{"formula": "tin(II) oxide (SnO)", "sg": "P31c, no. 159", "xc": "PBE", "mass density [g cm⁻³]": 5.39, "formation energy with respect to competing phases [meV/atom]": 64, "cohesive energy per atom [eV atom⁻¹]": 4.34, "measured": "SnO (P4/nmm): cohesive energy 833 kJ/mol (heats of formation); SnO (cubic or tetragonal): density 6.446 g/cm³"}
{"formula": "B1 lithium chloride", "case": "+2.4% equibiaxial strain in (001)", "xc": "r2SCAN", "remark": "doubtful", "harmonic mean of the directional hole effective masses [m_0]": 1.150}
{"formula": "K2S3Ti", "sg": "C2/c, no. 15", "xc": "r²SCAN+rVV10", "remark": "without LO-TO splitting", "ω_max(Γ) [1/cm]": 479}
{"formula": "BaCu2", "sg": "I41/amd, no. 141", "xc": "r2SCAN", "mass density [g cm⁻³]": 5.99, "formation energy with respect to competing phases [meV/atom]": 44, "cohesive energy per atom [eV atom⁻¹]": 3.26, "electronic density of states at the Fermi level N(EF) [per eV per atom]": 0.46}
{"formula": "fcc lanthanum metal", "sg": "Fm-3m, no. 225", "case": "+2% equibiaxial strain in (001)", "xc": "CHGNet 0.3.0 (machine-learned potential)", "V/N [Å³/atom]": 36.2, "measured": "unstrained La (Fm-3m): volume 37.30 Å³/atom (diffraction)"}
{"formula": "Ni2AgSn", "sg": "Fm-3m", "xc": "PET-OMat-S (machine-learned potential)", "bulk modulus [GPa]": 133}
{"formula": "hexagonal osmium diboride", "xc": "PBEsol", "mass density [g cm⁻³]": 13.11, "electronic density of states at the Fermi level N(EF) [per eV per atom]": 0.33, "measured": "OsB2 (orthorhombic, Pmmn): density 12.83 g/cm³ (theoretical density)"}
{"formula": "GdRbSTe", "sg": "Pmmn, no. 59", "xc": "r²SCAN+rVV10", "V/N [Å³/atom]": 33.5}
{"formula": "dicobalt nitride (Co2N)", "sg": "Pnnm, no. 58", "xc": "r²SCAN with spin-orbit coupling, self-consistent", "magnetic anisotropy constant K (r²SCAN, self-consistent) [MJ/m³]": 0.57, "MCA energy per magnetic atom calculated self-consistently with r²SCAN [meV]": 0.049}
{"formula": "Br2ClLu2", "sg": "C2/m, no. 12", "xc": "HSE06+D3", "V/N [Å³/atom]": 25.5}
{"formula": "ordered AgI0.5Br0.5", "sg": "Fd-3m, no. 227", "xc": "r²SCAN+rVV10", "V/N [Å³/atom]": 25.8}
{"formula": "HfFe4P12", "sg": "Im-3", "xc": "r2SCAN", "shear modulus [GPa]": 134, "modulus of elasticity [GPa]": 319}
{"formula": "Mn2Na3O6Os", "sg": "Fddd, no. 70", "xc": "r2SCAN", "V/N [Å³/atom]": 11.1}
{"formula": "BaLuCuTe3", "sg": "Cmcm", "xc": "r²SCAN+rVV10", "mass density [g cm⁻³]": 6.99, "formation energy with respect to competing phases [meV/atom]": -30, "cohesive energy per atom [eV atom⁻¹]": 4.50}
{"formula": "ordered MnSe0.5S0.5", "sg": "P-6m2, no. 187", "xc": "r²SCAN+rVV10", "mass density [g cm⁻³]": 5.07, "formation energy with respect to competing phases [meV/atom]": 13, "cohesive energy per atom [eV atom⁻¹]": 4.18}
{"formula": "Li2Pt2H3", "sg": "Pmmm", "xc": "r2SCAN", "electron-phonon resistivity at 300 K [μΩ cm]": 3.5}
{"formula": "CrB-type CaSi", "sg": "Cmcm", "case": "at 6 GPa", "xc": "PBE", "density of states N(E) averaged over approximately EF ± 0.2 eV [states/eV per atom]": 0.445}
{"formula": "YScN2", "sg": "P3m1", "xc": "PBEsol", "mass density [g cm⁻³]": 4.443, "⟨dNN⟩ [Å]": 2.173, "unit-cell edge length a [Å]": 3.831, "c [Å]": 4.759, "mean distance d_avg of the 4 nearest atoms from the Sc site [Å]": 2.193}
{"formula": "1T-stannic selenide", "sg": "P-3m1, no. 164", "case": "isolated sheet, 4 layers thick", "xc": "MACE-MPA-0+D3(BJ) (machine-learned potential)", "cleaving energy [J/m2]": 0.39}
{"formula": "HfN3NbTi", "sg": "I4mm, no. 107", "case": "fixed HfZrTiN3 cell", "xc": "r2SCAN", "density of states N(E) averaged over approximately EF ± 0.2 eV [states/eV per atom]": 0.339, "free-carrier plasma energy averaged over all directions [eV]": 6.862, "free-carrier plasma energy in the ab plane [eV]": 8.299, "free-carrier plasma energy in the c direction [eV]": 1.871, "directionally averaged resistivity–mean free path product [10⁻¹⁶ Ω m²]": 8.343, "product of resistivity and electron mean free path in the ab plane [10⁻¹⁶ Ω m²]": 5.757}
{"formula": "GaSe2", "sg": "P21, no. 4", "xc": "r²SCAN+D4", "V/N [Å³/atom]": 27.1}
{"formula": "ordered In0.5Al0.5N", "sg": "I-42d, no. 122", "xc": "r2SCAN", "computed energy band gap [eV]": 1.84, "measured": "In0.5Al0.5N (alloy, wurtzite, P63mc): optical gap 2.56 eV (film, sputtered on sapphire, degenerate n-type 10^20-10^21 cm-3, Burstein-Moss shifted)"}
{"formula": "InS", "case": "sheet, two layers, turned 180°, S over In", "xc": "LDA", "computed minimum direct band gap [eV]": 1.220}
{"formula": "La2Mn7O10", "sg": "P-1, no. 2", "xc": "r²SCAN+U", "largest atomic magnetic moment [μ_B]": 4.29, "saturation magnetisation μ_0M_s [T]": 0.00, "energy change from FM to the most stable non-FM ordering [meV per magnetic atom]": -52}
{"formula": "AlCoFeO4", "sg": "Imma, no. 74", "case": "start: HSE06", "xc": "G₀W₀@HSE06", "HSE06+G0W0 band gap [eV]": 3.29, "spin-conserving Eg^dir (G0W0/HSE06) [eV]": 4.19, "CBM exchange splitting (G0W0, HSE06 starting point) [eV]": 1.82, "VBM spin splitting (G0W0, HSE06 starting point) [eV]": 0.90}
{"formula": "BrITe", "sg": "P21/c, no. 14", "xc": "optB86b-vdW", "V/N [Å³/atom]": 40.2}
{"formula": "ClCs5S2", "sg": "P212121, no. 19", "xc": "r²SCAN+rVV10", "mass density [g cm⁻³]": 4.01, "formation energy with respect to competing phases [meV/atom]": 27, "cohesive energy per atom [eV atom⁻¹]": 2.94}
{"formula": "ReS3TeW", "sg": "P21/m, no. 11", "case": "isolated sheet, 3 layers thick", "xc": "rVV10", "cleaving energy [J/m2]": 0.48}
{"formula": "SSeV", "sg": "P63mc, no. 186", "case": "isolated sheet, 2 layers thick", "xc": "PBE+D3(BJ)", "cleaving energy [J/m2]": 0.63}
{"formula": "BaH6Pt3", "sg": "P6/mmm, no. 191", "xc": "r2SCAN", "mass density [g cm⁻³]": 8.87, "cohesive energy per atom [eV atom⁻¹]": 3.57, "electronic density of states at the Fermi level N(EF) [per eV per atom]": 0.063}
{"formula": "KSmTe2", "sg": "R-3m, no. 166", "xc": "self-consistent phonons (a learned potential corrected by PBEsol, on DFT's structure as the potential relaxed it when warm)", "lattice vibrational contribution to the free energy at room temperature within SCPH on a PBEsol-corrected potential [meV/atom]": -63.9, "average atomic volume at room temperature calculated within SCPH on a PBEsol-corrected potential [Å³/atom]": 35.95, "degree of anharmonicity σ at room temperature from SCPH, as relaxed with a machine-learning potential corrected to PBEsol": 0.26}
{"formula": "linnaeite (cobalt(II,III) sulfide)", "xc": "r2SCAN", "largest atomic magnetic moment [μ_B]": 2.00, "saturation magnetisation μ_0M_s [T]": 0.00, "energy change from FM to the most stable non-FM ordering [meV per magnetic atom]": -128}